Simulation summary

formula	space group	functional	result	experiment
orthorhombic Ni<sub>2</sub>Fe	No. 71	DFT (r2SCAN)	saturation magnetization 1.50 T; spin polarization at the Fermi level -55 %	Ni2Fe (alloy, Fm-3m): saturation moment per atom = 1.444 μB (2 K, SQUID)
triclinic C<sub>7</sub>H<sub>7</sub>NS<sub>4</sub>W	No. 2	r²SCAN+rVV10	electric field gradient V<sub>zz</sub> at N -4.21 ×10²¹ V/m²; EFG asymmetry parameter η at the N site 0.27; magnitude of the N quadrupole coupling constant 2.08 MHz; highest ν<sub>NQR</sub>(N) 1.70 MHz; electric field gradient V<sub>zz</sub> at W 18.3 ×10²¹ V/m²; EFG asymmetry parameter η at the W site 0.57	-
monoclinic AlFeY<sub>4</sub>	No. 12	DFT (r2SCAN)	electronic density of states at the Fermi level N(E<sub>F</sub>) 0.69 per eV per atom	-
1T-chromium ditelluride	-	r²SCAN+rVV10	interlayer slip barrier per unit area 5.00 meV Å⁻²; sliding energy barrier (higher value if there are two interlayer gaps) 5.00 meV Å⁻²	-